{"compound": "langasite-type Ca3Al3Si2NbO14", "measured": "static permittivity 13.28 (single crystal, in the basal plane, resonance method)", "method": "PBEsol", "low-frequency dielectric constant": 18.4}